Simulation summary

We ran r2SCAN+rVV10 on lanthanum diselenide (LaSe2) [P2_1/c] and found that its thermal-conductivity-weighted median phonon mean free path at 300 K from r2SCAN BTE calculations is 18.1 nm, its directionally averaged lattice thermal conductivity κl at 300 K for a monoisotopic composition (Peierls–Boltzmann equation, r2SCAN) is 2.60 W/mK, its four-phonon scattering fraction for heat-carrying modes at 300 K from the Boltzmann transport equation with r2SCAN is 7 % and its lattice thermal conductivity along the most conductive direction at 300 K (BTE, r2SCAN) is 2.68 W/mK.

We ran r²SCAN on Ac2AgO4 [I4/mmm] and found that its density is 8.94 g/cc, its E_hull (compound itself excluded from the hull) is -32 meV per atom, its cohesive energy (E_coh) is 5.75 eV per atom and its N(EF) is 0.08 per eV per atom.

We ran GGA-PBEsol on C2PtRb2 [P-3m1] (+3% biaxial strain in (0001), no Poisson relaxation) (remark: doubtful) and found that its directionally averaged hole effective mass (harmonic mean) is 0.436 m_e.

We ran PET-OMAD on CaMg2Sb2 [P-3m1] and found that its MLIP-predicted thermal pressure coefficient αK_T at 300 K is 1.97 MPa/K.

When Cs2O2Zn [I4/mmm] is calculated with r²SCAN, the atomic volume is 26.8 Å³/atom.

When Mn [Fm-3m] is calculated with revPBE (remark: doubtful), the N(E) within ~0.2 eV of EF is 1.474 states/eV per atom and the ⟨vF⟩ is 4.020 10⁵ m/s.

We ran r²SCAN on Cu3S2Se2V [Cmm2] and found that its atomic volume is 20.6 Å³/atom.

We ran MACE-MPA-0+D3(BJ) (machine-learned potential) on Al3BN2P2 [P-4m2] and found that its B0 is 134 GPa.

We ran r²SCAN on H7Li2Ni [Fm-3m] and found that its atomic volume is 6.2 Å³/atom.

We ran r2SCAN+rVV10 on Br5Tl3Zn [Pnma] and found that its net spin moment is 0.00 Bohr magnetons per atom.

When Cs2Rb2(N3)3Cl [Pn-3] is calculated with r²SCAN, the density is 3.17 g/cc, the E_hull (compound itself excluded from the hull) is 23 meV per atom and the cohesive energy (E_coh) is 3.83 eV per atom.

We ran PET-OMat-S (machine-learned potential) on AsB2Sb [R3m] and found that its atomic volume is 16.2 Å³/atom.

We ran PBEsol on HSE06 bands with spin–orbit coupling on Mg2Si [Fm-3m] (+1.6% uniaxial strain along [111]) and found that its μn (directional avg., T = 300 K) is 455.8 cm² V⁻¹ s⁻¹, its electron mobility parallel to the applied stress at 300 K is 618.8 cm² V⁻¹ s⁻¹, its electron mobility μe at 300 K averaged over directions normal to the stress axis is 374.2 cm² V⁻¹ s⁻¹, its hole mobility μh at 300 K (averaged over directions) is 180.2 cm² V⁻¹ s⁻¹, its longitudinal hole mobility μh (along the stress, T = 300 K) is 69.83 cm² V⁻¹ s⁻¹ and its average hole mobility perpendicular to the stress at 300 K is 235.5 cm² V⁻¹ s⁻¹. Experiment gives unstrained Mg2Si (Fm-3m) an electron mobility of 405 cm²/(V s) (300 K). Experiment gives unstrained Mg2Si (antifluorite, Fm-3m) a hole mobility of 70 cm²/(V s) (298 K).

We ran r2SCAN+U on Fe8O16Si3 [Cm] and found that its density is 4.57 g/cc and its E_hull (compound itself excluded from the hull) is 64 meV per atom.

When rock-salt barium oxide [Fm-3m] (at 3 GPa) is calculated with PET-OMAD-S (machine-learned potential), the B0 is 83 GPa. In the lab, BaO (Fm-3m) at ambient pressure shows a bulk modulus of 72 GPa (powder).

When wurtzite cadmium sulfide [P6_3mc] is calculated with WC, the GH is 16.72 GPa, the polycrystalline Young's modulus (Hill) is 46.43 GPa, the elastic stiffness c11 is 91.31 GPa, the elastic stiffness c12 is 60.95 GPa and the elastic stiffness c13 is 53.78 GPa. In the lab, CdS (P63mc) shows a shear modulus of 15 GPa (hexagonal, 293 K, polycrystal average from single-crystal data), a Young's modulus of 45 GPa, a C11 of 84.31 GPa (hexagonal, single crystal, 298 K), a C12 of 58.1 GPa (hexagonal, single crystal, constant electric field) and a C13 of 47.3 GPa (greenockite, single crystal, 298 K).